DFT results

We ran MACE-MPA-0+D3(BJ) (machine-learned potential) on Hf2N2Se [Immm] and found that its minimum optical phonon frequency ω<sub>min</sub> at the Γ point (imaginary modes negative) is 20.77 cm⁻¹.
We ran PET-OMat-S (machine-learned potential) on MnAu2 [I4/mmm] and found that its minimum optical phonon frequency ω<sub>min</sub> at the Γ point (imaginary modes negative) is 101.2 cm⁻¹.
When disilicon dinitride oxide [Cmc2<sub>1</sub>, No. 36] (-3% biaxial strain in the (010) plane) is calculated with DFT (r2SCAN), the minimum optical phonon frequency ω<sub>min</sub> at the Γ point (imaginary modes negative) is 205.3 cm⁻¹, the κ<sub>l</sub>,avg (300 K) is 84.34 W/(m·K) and the Tr(κ<sub>L</sub>)/3 at 300 K with zero isotopic mass variance is 85.59 W/(m·K).
We ran PET-MAD-S 1.6 (machine-learned potential) on Ta2W5 [I4/mmm] and found that its minimum optical phonon frequency ω<sub>min</sub> at the Γ point (imaginary modes negative) is 70.06 cm⁻¹.
When NiCuSb2 [P-3m1] is calculated with DFT (r2SCAN), the minimum optical phonon frequency ω<sub>min</sub> at the Γ point (imaginary modes negative) is 111.4 cm⁻¹.
We ran r2SCAN+D3(BJ) on WSeTe [C2/m, No. 12] (-3% biaxial strain in the (100) plane, other dimensions held) and found that its minimum optical phonon frequency ω<sub>min</sub> at the Γ point (imaginary modes negative) is 105.0 cm⁻¹.
We ran hybrid DFT (HSE06) on Zr<sub>5</sub>Zn<sub>4</sub>Al [P4/mmm, No. 123] (remark: doubtful: it relaxed to a cell whose proportions differ from the given one's by over 8%) and found that its minimum optical phonon frequency ω<sub>min</sub> at the Γ point (imaginary modes negative) is 63.51 cm⁻¹.
We ran SevenNet-l3i5 (machine-learned potential) on orthorhombic VIr (-1.5% uniaxial strain along [100]) (remark: doubtful: it relaxed to a cell whose proportions differ from the given one's by over 8%) and found that its minimum optical phonon frequency ω<sub>min</sub> at the Γ point (imaginary modes negative) is 38.15 cm⁻¹.
When HfSi<sub>3</sub>C<sub>4</sub> [Amm2, No. 38] is calculated with GFN1-xTB (tight binding), the minimum optical phonon frequency ω<sub>min</sub> at the Γ point (imaginary modes negative) is 104.7 cm⁻¹.
We ran DFT (r2SCAN) on TiSi2-type titanium digermanide and found that its minimum optical phonon frequency ω<sub>min</sub> at the Γ point (imaginary modes negative) is 96.72 cm⁻¹.
As measured, NaBiTi2O6 (alloy, R3c) has a refractive index of 2.321 (film, transmission fringes). When NaBiTi2O6 [P4mm] is calculated with DFT (r2SCAN), the minimum optical phonon frequency ω<sub>min</sub> at the Γ point (imaginary modes negative) is 85.65 cm⁻¹, the average high-frequency dielectric constant is 4.944, the static refractive index n(0) averaged over directions is 2.224 and the birefringence Δn (n<sub>e</sub> − n<sub>o</sub>) is -0.069.
We ran PET-MAD-S 1.6+D3(BJ) (machine-learned potential) on InTeF [P-1, No. 2] and found that its minimum optical phonon frequency ω<sub>min</sub> at the Γ point (imaginary modes negative) is 54.38 cm⁻¹.